Simulation summary

- MgCdTe2 (space group Amm2, #38), (001) surface plane, terminated by a half-occupied layer of Mg over Te, from the bulk band edges: HSE06 surface electron affinity 4.16 eV
- Ba2Ca2P2O (space group I4/mmm, #139): GW (G0W0 from r²SCAN) theoretical least direct gap 1.49 eV, quasiparticle weight at valence top 0.74, quasiparticle weight at conduction bottom 0.78, theoretical band gap with spin-orbit coupling 1.45 eV, theoretical least direct gap with spin-orbit coupling 1.45 eV
- In3Ga5P2As6 (space group R3m, #160), ε_biax = +1.6% in the (0001) plane: r²SCAN lowest optical phonon at the zone centre (negative if imaginary) 27.71 cm⁻¹
- AlBAs2 (space group R3m, #160), (11-20) surface plane, film thickness 3.7 Å: HISS surface electron affinity 4.18 eV
- Ba3Pt4In2Ga2 (space group P-3m1, #164): r²SCAN electrons per atom (filled shells, In 5p) 1.9, band centre from the Fermi level (filled shells, In 5p) -3.39 eV, electrons per atom (filled shells, Ga 4s) 1.6, band centre from the Fermi level (filled shells, Ga 4s) -6.26 eV, electrons per atom (filled shells, Ga 4p) 2.3, band centre from the Fermi level (filled shells, Ga 4p) -2.52 eV
- ScPt (space group Cmcm, #63): r²SCAN mean interband ε2 from 800 to 2500 nm 26
- AlPS4 (space group I-4): TASK (remark: doubtful) hole mass (harmonic mean over directions) 1.104 m_e
- BiSeBr (space group P63mc), +2.25% biaxial strain in the (0001) plane: LDA (remark: without LO-TO splitting) top optical phonon 185 cm-1; vs lab value: BiSeBr (Pnma): highest zone-centre phonon 180 cm⁻¹ (film, Raman)
- HfCu2P2 (space group P-3m1, #164): r²SCAN energy of formation -0.71 eV/atom
- baddeleyite-type HfO2, aluminum-for-hafnium substitution complexed with a sulfur-for-oxygen substitution: r²SCAN (remark: Al_Hf–S_O(+7) has rearranged away from the named sites; the host may rearrange around Al_Hf–S_O(+7); Al_Hf–S_O(+7) may not be converged; the host may rearrange around Al_Hf–S_O(+5); Al_Hf–S_O(+5) may not be converged; a level of Al_Hf–S_O may be missing) transition level above valence band (+7/+5) -0.22 eV
- Sc3Al (space group P6_3/mmc, #194): r²SCAN colour CIELAB (L*) 76, colour CIELAB (a*) 5, colour CIELAB (b*) 5, colour CIELAB (C*) 7
- Cu2Au3Zn (space group Cmmm): r²SCAN states at Fermi level with spin-orbit coupling 0.29 per eV per atom
- Ba4SiGeS4Se4 (space group Pm, #6): r²SCAN+D3(BJ)-ATM theoretical band gap 2.60 eV
- Rb2CuNiCl6 (space group P-3m1, #164): MGGAC spin polarisation near the Fermi level -100 %, largest spin moment on one atom 1.650 μB
- La2Pd4ZnAs3 (space group P-4m2): r²SCAN plasma frequency 3.68 eV, rms Fermi velocity 4.68 ×10⁵ m/s, resistivity times mean free path 18.0 ×10⁻¹⁶ Ω m², lowest plasma frequency 2.79 eV, highest plasma frequency 4.05 eV, resistivity times mean free path along best axis 14.7 ×10⁻¹⁶ Ω m²
- TaMo2O6 (space group P42/mnm): r²SCAN net moment 0.00 μB/atom